As measured, CrBr2 (C2/m) has a Curie-Weiss temperature of -173 K (with the field in the plane of the layers, from the magnetic susceptibility, on a single crystal). Calculations on CrBr₂ (space group C2/m) with r2SCAN+U+rVV10 yield a Weiss temperature θW of -59 K.